Calculated properties

crystal  space group  case  theory  result  measured
tantalum oxytrifluoride  Cmcm  -  DFT (PBE)  calculated density 5.40 g/cm^3; E<sub>compound</sub> − E<sub>competing</sub> phases -23 meV per atom; cohesive energy 6.12 eV per atom  -
potassium strontium niobium oxide (KSrNb<sub>2</sub>O<sub>6</sub>)  Fm-3m  -  r2SCAN meta-GGA  ΔE<sub>f</sub> -2.98 eV per atom  -
BInN<sub>2</sub>  I-42d  -  PET-OMat-S (machine-learned potential)  average volume per atom 9.8 A^3/atom  -
GaSb:Zn (N_Zn = 10^18.95 cm⁻³, T<sub>growth</sub> = 600 °C, anion share = 0.5)  -  -  VASP (PBEsol with hybrid band edges)  log10 hole carrier concentration (cm-3) 18.96; acceptor ionization energy E<sub>A</sub> 0.0107 eV; log10 of the compensating charge density in cm⁻³ 15.09; thermodynamic supersaturation -0.539 eV  -
Co2Rh2CuB2  Cmmm  -  DFT (PBEsol)  electrical resistivity due to phonon scattering at 300 K along the least resistive direction 18.26 μΩ·cm; ratio of the largest to the smallest principal resistivity 2.06; phonon-limited electrical resistivity at 77 K from the Ziman formula 3.40 μΩ·cm; phonon-limited TCR at 300 K 0.376 % per K; τ<sub>Drude</sub>(300 K) 12.8 fs; DFT-PBEsol intraband plasma frequency 4.03 eV  -
rock-salt calcium telluride  -  at 4 GPa  PET-MAD-S 1.6 (machine-learned potential)  average volume per atom 29.9 A^3/atom  CaTe (Fm-3m) at ambient pressure: volume = 31.93 Å³/atom (diffraction)
lead bismuth oxide (PbBiO)  P2<sub>1</sub>/m  -  rev-vdW-DF2  ΔE<sub>f</sub> -0.74 eV per atom  -
PaBiSb  P4/nmm  -  r2SCAN+rVV10  cohesive energy 4.54 eV per atom  -